Calculated properties

Within r2SCAN, Rb2LiMnH6 (P-3m1) is found to have a nearest neighbours (Mn–H) of 1.67 Å, a nearest neighbours (Li–H) of 1.97 Å and a nearest neighbours (Rb–H) of 2.98 Å.
Within r2SCAN+rVV10, Ba3SnS4 (#221) is found to have a mean Bader charge (Ba) of 1.46 e, a mean Bader charge (Sn) of 0.96 e and a mean Bader charge (S) of -1.33 e.
CuP4Se3Cl (#14) was studied in r2SCAN+rVV10, where its field gradient Vzz (Cu) equals -1.38 ×10²¹ V/m², its field gradient's asymmetry (Cu) equals 0.77, its quadrupole coupling size (Cu) equals 7.35 MHz, its highest NQR line (Cu) equals 4.02 MHz, its field gradient Vzz (Cl) equals 9.83 ×10²¹ V/m² and its field gradient's asymmetry (Cl) equals 0.79.
L10 iron platinum (#123) was studied in BEEF-vdW, where its volume equals 14 Å³ per atom. Experiment gives it a volume of 13.70 Å³/atom (diffraction).
GdPSeS3 (#11) was studied in r2SCAN+rVV10, where its elastic constant (C11) equals 75.5 GPa, its elastic constant (C12) equals 23.9 GPa, its elastic constant (C13) equals 17.6 GPa, its elastic constant (C22) equals 72.7 GPa, its elastic constant (C23) equals 10.5 GPa and its elastic constant (C33) equals 26.0 GPa.
Mg2ZnIn2 (Amm2) was studied in r2SCAN, where its volume equals 21 Å³ per atom.
Within PBEsol, Ca2AuCuP2 (P-6m2) is found to have a calculated band gap of 0.0 eV.
Within r2SCAN+rVV10, C12H10Cl2N2 (P21/c) is found to have an energy above hull of 293 meV/atom, a cohesive energy of 4.98 eV/atom and a density of 1.58 g/cm³.
Within r2SCAN, Ni3TiTe4 (#215) is found to have a field gradient Vzz (Ni) of 0.14 ×10²¹ V/m², a field gradient's asymmetry (Ni) of 0.00, a quadrupole coupling size (Ni) of 0.564 MHz, a highest NQR line (Ni) of 0.282 MHz, a field gradient Vzz (Ti) of 0.00 ×10²¹ V/m² and a field gradient Vzz (Te) of -24.9 ×10²¹ V/m².
Within r2SCAN, chalcopyrite zinc silicon nitride is found to have a field gradient Vzz (N) of -1.27 ×10²¹ V/m², a field gradient's asymmetry (N) of 0.67, a quadrupole coupling size (N) of 0.628 MHz and a highest NQR line (N) of 0.577 MHz.
Within r2SCAN, the N 1s photoelectron line of Ti7TaN8 (#225) (reference: TiN, in space group 225) is found to have a binding energy from the Fermi level of 397.40 eV, a binding energy shift of 0.23 eV, an initial state part of the shift of 0.17 eV and a screening part of the shift of 0.06 eV.
Valence-band holes in Ruddlesden–Popper Nd2Ti2O5S2 was studied in r2SCAN + SOC (remark: The undoped crystal's own electrons and holes change the coefficient by 10 μV/K or more up to 10¹⁸ per cm³ at 900 K, and the second set's often at heavier doping and lower temperature too. Those values hang on the gap, and on giving electrons and holes the same relaxation time. r2SCAN usually makes a gap too narrow. In the DFT code and without spin-orbit coupling, HSE06 gives these bands a gap of 2.02 eV), where its Seebeck coefficient at 300 K (doping 1e+18 per cm³) equals 483 μV/K, its Seebeck coefficient at 300 K (doping 1e+19 per cm³) equals 285 μV/K, its Seebeck coefficient at 300 K (doping 1e+20 per cm³) equals 104 μV/K and its Seebeck coefficient at 300 K (doping 1e+21 per cm³) equals 40 μV/K.